Computed values

With r2SCAN meta-GGA, we obtain for apatite-type Sr5(AsO4)3Cl an electron mass (in the ab plane) of 0.44 m_e and an electron mass (along c) of 0.51 m_e.

Calculations on α-Ta3Ge with r2SCAN meta-GGA yield a plasma frequency of 1.65 eV, a rms Fermi velocity of 1.76 ×10⁵ m/s, a resistivity times mean free path of 34.4 ×10⁻¹⁶ Ω m², a lowest plasma frequency of 1.41 eV, a highest plasma frequency of 1.76 eV and a resistivity times mean free path along best axis of 31.5 ×10⁻¹⁶ Ω m².

With HSE06 hybrid DFT, we obtain for cubic lanthanum zinc titanium oxide (LaZn3Ti4O12) (space group Im-3) a theoretical band gap of 0.00 eV.

With DFT (PBEsol), we obtain for Cu5Co7 (space group P3m1) (on the lattice of Rh5Co7) a density of states within about 0.4 eV of the Fermi level of 0.946 states/eV per atom, a spin polarisation near the Fermi level of -60.70 % and a largest spin moment on one atom of 1.701 μB.

With r2SCAN+U+rVV10, we obtain for monoclinic V3(PO4)4 (space group C2/c) a mean Bader basin volume (V) of 7.1 Å³, a mean Bader basin volume (P) of 2.9 Å³ and a mean Bader basin volume (O) of 15.3 Å³.

With r2SCAN+U, we obtain for rhombohedral SrCo2(AsO4)2 (space group R-3) a volume of 12.2 Å³/atom. When SrCo2(AsO4)2 (P-1) is measured, the volume is 12.70 Å³/atom (diffraction).

With r2SCAN+rVV10, we obtain for orthorhombic barium gold tin sulfide (BaAu2SnS4) (space group C2221) (temp. 300 K) a cubic forces at classical thermal displacements percent of harmonic of 20, a four phonon percent of heat carrying phonons scattering of 13 and a tunnelling percent of conductivity of 8.

Calculations on the (11-20) facet of trigonal AuInBi intermetallic (space group P3m1) (7.0 Å thick film) with HSE06 hybrid DFT yield a work function of 4.23 eV.

Calculations on monoclinic Sr2SiSe2S2 (space group P21/m) (temp. 300 K) with r2SCAN+rVV10 yield a frequency below which heat is carried (50%) of 34 cm-1 and a frequency below which heat is carried (90%) of 170 cm-1.

With r2SCAN meta-GGA, we obtain for Ca6Ta6W2N15Cl (space group R3m) a lattice constant a of 6.299 Å and a lattice constant c of 34.13 Å.

With HSE06 hybrid DFT, we obtain for tetragonal terbium rhodium silicide (TbRhSi3) (space group I4mm) a undoped conductivity over relaxation time (a, 300 K) of 490 ×10¹⁸ per Ω m s, a undoped conductivity over relaxation time (a, 600 K) of 490 ×10¹⁸ per Ω m s, a undoped conductivity over relaxation time (a, 900 K) of 480 ×10¹⁸ per Ω m s, a undoped conductivity over relaxation time (c, 300 K) of 370 ×10¹⁸ per Ω m s, a undoped conductivity over relaxation time (c, 600 K) of 370 ×10¹⁸ per Ω m s and a undoped conductivity over relaxation time (c, 900 K) of 370 ×10¹⁸ per Ω m s.

With HSE06 hybrid DFT, we obtain for a Mg–Sc defect pair (Mg_Si–Sc_Si) in 4H-SiC (space group P63mc) a transition level above valence band (-2/-3) of 1.80 eV and a transition level below conduction band (-2/-3) of 1.34 eV.

With optB86b-vdW, we obtain for Fe4Cd3Ge (space group P4/mmm) a magnetic moment of 0.88 μB/atom.

With an estimate of Ce³⁺'s light (PBEsol ΔSCF and a learned potential's force constants), we obtain for monoclinic yttrium aluminum bromide (YAlBr6) (space group C2/c) an estimated Stokes shift of Ce³⁺ of 0.15 eV and an estimated width of each of Ce³⁺'s two emission bands at 300 K of 148 meV.

With r2SCAN meta-GGA, we obtain for MgPt2P (space group Pnma) a nearest neighbours (Pt–P) of 2.32 Å and a nearest neighbours (Mg–Pt) of 2.78 Å.

With RPBE, we obtain for the (001) facet of orthorhombic titanium aluminum silicide (Ti3Al2Si4) (space group Imm2) an adsorption energy of H by RPBE of -0.19 eV.

With r2SCAN+rVV10, we obtain for NbRhTe4 (space group Pmn21) an electrons per atom (filled shells, Te 5p) of 4.1 and a band centre from the Fermi level (filled shells, Te 5p) of -3.33 eV.

Calculations on tetragonal chromium iron germanide (CrFe6Ge) (space group P4/mmm) with r2SCAN + spin-orbit coupling yield a spin magnetisation of 1.48 T.

Calculations on alpha-Mg3N2 with perturbation theory (r2SCAN) yield an electronic permittivity, as AMSET was given it of 4.9.

Calculations on Au2PdGa (space group Fmmm) with r2SCAN meta-GGA yield a quadrupole coupling size (Ga) of 20.6 MHz and a highest NQR line (Ga) of 11.0 MHz.

With r2SCAN meta-GGA, we obtain for monoclinic La2NiAgZn intermetallic (space group P21/m) a permittivity at 633 nm (ε1) of -5.8 and a permittivity at 633 nm (ε2) of 19.

Calculations on an O monovacancy (V_O) in tetragonal hafnium oxide (HfO2) (space group P42/nmc) (at the allowed chemical potentials that minimize its formation energy) with r2SCAN with HSE06 band edges (remark: further charges may be stable) yield a formation energy with Fermi level at valence band top (charge +2) of -8.35 eV, a formation energy with Fermi level at valence band top (charge +1) of -3.62 eV and a formation energy with Fermi level at valence band top (charge 0) of 0.87 eV.

Calculations on orthorhombic Y2IrAuAl4 intermetallic (space group Amm2) with r2SCAN meta-GGA yield a resistivity times mean free path along worst axis of 43.5 ×10⁻¹⁶ Ω m².

Calculations on the H interstitial (H_i) in tetragonal zircon BiVO4 (space group I41/amd) with HSE06 hybrid DFT (remark: further charges may be stable) yield a transition level above valence band (+1/0) of 2.59 eV and a transition level below conduction band (+1/0) of 1.15 eV.

Calculations on orthorhombic TiMn2Ir3 intermetallic (space group Cmmm) with r2SCAN + spin-orbit coupling yield a spin magnetisation of 1.22 T.

Calculations on tetragonal calcium zinc oxide (CaZn4O5) (space group I4/mmm) with MACE-MPA-0 (machine-learned potential) yield a lowest optical phonon at the zone centre (negative if imaginary) of -51.26 cm⁻¹.

Calculations on U4Ru7B6 (space group Im-3m) with r2SCAN meta-GGA yield a largest atomic moment of 0.81 μB, a magnetisation of 0.14 T, a size of the spin polarisation at Fermi level of 17 % and a lead of parallel spins over the best other order of 30 meV per magnetic atom.

With HSE06 hybrid DFT, we obtain for a H-for-O substitution (H_O) in a-WO3 (arithmetic mean over sites) (remark: this method failed its lab check; a learned potential made the glass; only 1 of 6 sites gave a value) an effective correlation energy U (charge 0) of 0.40 eV.

With rVV10, we obtain for trigonal Ta2Sn2S7Se (space group P3m1) (under uniaxial strain of +1.5% in the [11-20] direction, other dimensions fixed) (remark: without LO-TO splitting) a highest zone-center phonon of 350 cm-1.

With r2SCAN meta-GGA, we obtain for TiVGaN (space group P-3m1) a plasma frequency of 3.47 eV, a rms Fermi velocity of 3.60 ×10⁵ m/s, a resistivity times mean free path of 15.6 ×10⁻¹⁶ Ω m², a lowest plasma frequency of 1.92 eV, a highest plasma frequency of 4.03 eV and a resistivity times mean free path along best axis of 12.1 ×10⁻¹⁶ Ω m².

With r2SCAN+U, we obtain for hexagonal barium iron tungsten oxide (Ba3Fe2WO9) (space group P63mc) an electron effective mass of 4.60 m_e.

With r2SCAN with HSE06 band edges, we obtain for an O monovacancy (V_O) in rhombohedral gallium aluminum oxide (GaAl7O12) (space group R-3) (18f lattice site located at 0.0, 0.16, 0.25) (remark: further charges may be stable) a transition level above valence band (-1/-2) of 7.28 eV and a transition level below conduction band (-1/-2) of 0.13 eV.